compound & method & unit cell volume [Å³] \\
\hline
Hf4N3 (rhombohedral, R-3m, hexagonal axes, 21 atoms per cell) & experiment & 278.8 \\
Co2B (tetragonal I4/mcm, I4/mcm, 12 atoms per cell, 0 K) & experiment & 105.2 \\
PbS (cubic, Fm-3m, Z = 4) & experiment & 208.4 \\
KUO3 (Pm-3m, Z = 1, powder, diffraction) & experiment & 79.12 \\